Computed values

Compound & Symmetry & Method & Result & observed \\
\hline
tetragonal germanium(IV) sulfide & #122 & MS2 & harmonic mean of the directional hole effective masses 0.712 m₀ & - \\
cubic strontium titanium oxide & - & r2SCAN & V/N 11.9 Å³/atom & volume 11.91 Å³/atom (diffraction) \\
Co2Tc2O7 & #141 & r2SCAN & net spin moment 0.05 μB per atom & - \\
CsCoFeO4 & #159 & r2SCAN & net spin moment 0.00 μB per atom & - \\